Calculated properties

ThCs₂I₆, (111) surface slab, ~14 Å thick, indexed on the ordered crystal's axes, outermost I replaced by Cl by HSE12 -> valence band maximum below the vacuum level 6.43 eV
ZrSiO₄ (I4₁/amd) by r2SCAN meta-GGA -> formation energy per atom -3.42 eV per atom; vs experiment: formation enthalpy -2033.4 kJ/mol (zircon)
HfV₂MgO₆ (R3), Sb incorporated on the Hf sublattice, substitution level 1/4 by HSE06 hybrid DFT -> calculated occupied-unoccupied gap 1.065 eV, net spin magnetisation per cell 17 μB, largest local spin magnetic moment μ_spin 2.214 μB
CuSc₂Y (Cmcm), neutral vacant Sc site, 32 atoms/cell by HSE06 hybrid DFT -> density of electronic states g(E) within roughly 0.4 eV on either side of the Fermi level 0.768 states/eV per atom
LuYLa₂O₄Te₂ (Amm2) by DFT-LDA -> energy relative to the composition-weighted average of LaYO₂Te and LaLuO₂Te in their I4mm forms -0.020 meV atom⁻¹
RbCsHCl (R3m), ε_biax = +0.8% in the (0001) plane by r2SCAN meta-GGA -> strain energy 0.248 meV atom⁻¹, direction-averaged in-plane stress σip (positive for tension) 0.142 GPa
4H-SiC/a-Si₀.₉Be₀.₁O₁.₉ interface by r²SCAN with hybrid band edges (remark: a learned potential made the glass) -> valence band offset (VBO, hole barrier) 3.468 eV
Y2MgAg6 (C2/m) by r2SCAN meta-GGA -> imaginary part of the interband dielectric function at 0.5 eV 58, imaginary part of the interband dielectric function at 0.75 eV 44, imaginary part of the interband dielectric function at 1 eV 30, imaginary part of the interband dielectric function at 1.25 eV 19, imaginary part of the interband dielectric function at 1.5 eV 14, imaginary part of the interband dielectric function at 2 eV 13
HgGeSe (P3m1) by r²SCAN+rVV10 -> calculated minimum vertical band gap in the presence of SOC 1.12 eV
RhAcF₇ (P2₁) by r2SCAN meta-GGA -> E_above_hull 0.0 meV atom⁻¹, E_coh per atom 4.64 eV per atom, mass per unit volume 5.38 g/cm^3, E_form (SOC) -2.964 eV per atom
NbTe2 (P63/mmc) by HSE06+D3(BJ) -> average volume per atom 23.8 Å^3/atom; vs experiment: NbTe2 (C2/m): volume 26.20 Å³/atom (diffraction)
Pa₃Sb₄(110) surface (I4̄3d), outermost layer half a layer of Pa, subsurface Sb by r²SCAN+rVV10 -> vacuum work function 3.60 eV